First-principles data

junction between indium antimonide and In₀.₇₅Al₀.₂₅Sb grown on InAs₀.₃₁₂₅Sb₀.₆₈₇₅(001) | HSE06 + SOC | conduction band offset (second layer relative to the first layer): 0.279 eV | valence band offset (first layer relative to the second layer): 0.163 eV | computed bandgap of the first layer: 0.111 eV | computed bandgap of the second layer: 0.552 eV
Mn₃GaC (space group Pm3̄m, No. 221) | r2SCAN meta-GGA | maximum atomic magnetic moment μ_max: 3.09 Bohr magnetons | Js: 0.00 T | magnitude of the spin polarisation of the Fermi-level density of states: 0.00 % | energy gain of the FM state over the most stable alternative spin configuration: -16 meV per magnetic atom; vs measured: ordered moment = 1.8 μB (for Mn, neutron diffraction), saturation moment per atom = 0.852 μB (cubic perovskite, ferromagnetic cubic phase)
KNaSn2Cl6 (space group R3), (01-12) surface | r2SCAN+rVV10 | E_surf: 0.16 J m⁻²
Sr₂Au₇In (space group P4̄m2, No. 115) | r2SCAN meta-GGA | DOS at the Fermi level (SOC included): 0.40 per eV per atom
NbIn (space group P21/m) | r2SCAN meta-GGA | magnitude of e²qQ/h at the In site: 169 MHz | highest ν_NQR(In): 27.7 MHz
VCu₂(110) (space group I4/mmm, No. 139), t_film = 8.8 Å | DFT (PBEsol) | average DOS within approximately ±0.2 eV of the Fermi level: 0.900 states/eV per atom
Rb₄LiCe₃S₈ (space group R3̄m, No. 166) | r2SCAN+rVV10 | Js: 0.026 T | spin polarization at the Fermi level: 100 %
Co₂Ni₂Pt₇ (space group P1̄, No. 2) | r2SCAN meta-GGA | magnetization M: 0.78 μ_B/atom
Y₄TeSeS₂ (space group P2/m, No. 10) | HSE06 hybrid DFT | computed bandgap: 0.00 eV
CaYIr₄ (space group F4̄3m, No. 216), biaxial ε∥ = +2%, (001) plane | HSE06 hybrid DFT (remark: without LO-TO splitting) | highest phonon wavenumber at q = 0 (without LO–TO splitting): 233 cm^-1
MgPtGe (space group Pnma) | r2SCAN meta-GGA | average volume per atom: 17.0 Å^3/atom
yttrium orthovanadate (YVO₄) (space group Cmcm, No. 63), oxygen-site chlorine, 8f site, fractional coordinates 0, 0.26, 0.06 | r2SCAN with HSE06 band edges (remark: further charges may be stable) | number of unpaired electrons in the +1 charge state: 0.00 | number of unpaired electrons in the 0 charge state: 1
LaSc₄Pd₅ (space group P4/mmm, No. 123) | r2SCAN meta-GGA | ε″ (interband, 3 eV): 5.8 | ε″ (interband, 5 eV): 12
CoP4O12 (space group P-1) | r2SCAN+U | spin splitting between the valence band edges: 0.08 eV | energy separation between the spin-up and spin-down conduction band minima: 0.39 eV
SrNpBr₆ (space group R3̄, No. 148) | r2SCAN+rVV10 | magnetization M: 0.38 μ_B/atom
Sc₂CuAu (space group P4/mmm, No. 123) | r2SCAN meta-GGA | magnitude of e²qQ/h at the Cu site: 5.48 MHz | highest ν_NQR(Cu): 2.74 MHz
MgCdSnO₄ (space group Imma, No. 74) | r2SCAN meta-GGA | Bader partial charge averaged over Mg sites: 1.76 e | Bader partial charge averaged over Cd sites: 1.27 e | Bader partial charge averaged over Sn sites: 2.51 e | Bader partial charge averaged over O sites: -1.39 e
CaAc₃Mn₄O₁₂ (space group Amm2, No. 38) | HSE06 hybrid DFT | computed bandgap: 0.00 eV
Y₃Cu₄Ge₄ (space group Immm, No. 71) | r2SCAN meta-GGA | bare intraband plasma frequency ħω_p: 3.19 eV | lowest bare plasma energy over all polarisations: 2.55 eV | energy of the lowest-lying plasmon: 15.59 eV | solar absorptivity of the opaque material: 51 % | fraction of daylight transmitted by a 10-nm-thick film: 26 % | energy width ΔE of the hyperbolic window: 0.00 eV
CsV₃[BP₂O₈(OH)₂]₂·2H₂O (space group C2/m, No. 12) | r2SCAN+U | ∂Eg/∂p: 50.8 meV/GPa | computed slope of Eg versus the natural logarithm of volume: -3.70 eV | computed logarithmic volume derivative of the minimum direct bandgap: -3.76 eV | fractional change in magnetic moment per fractional change in volume: 0.06 | bulk modulus: 72.9 GPa
C₂₈H₁₄Cl₂N₄ (space group P1̄, No. 2) | HSE06 hybrid DFT | computed minimum direct energy gap: 0.38 eV | computed band gap including spin-orbit coupling: 0.38 eV | computed minimum direct band gap with spin-orbit coupling: 0.38 eV
P3̄m1 barium magnesium niobate (112̄0) with a Fd3̄m LaNi₂(110) overlayer | r2SCAN+rVV10 (remark: this method failed a lab check: work of separation) | W_sep: 1.80 J m⁻²
tungsten semicarbide (W₂C) (space group Pbcn, No. 60) | r2SCAN meta-GGA | shear modulus: 176 GPa | modulus of elasticity in tension: 453 GPa; vs measured: W2C (hexagonal): Young's modulus = 428 GPa
Al₂SnO₅ (space group Cmcm, No. 63) | r2SCAN shifted to the HSE06 gap | long-wavelength limit of the optical refractive index n∞: 1.76 | optical permittivity ε_opt: 3.08 | refractive index at 589 nm: 1.78 | long-wavelength birefringence: 0.068 | birefringence at 589 nm: 0.073 | V-number: 53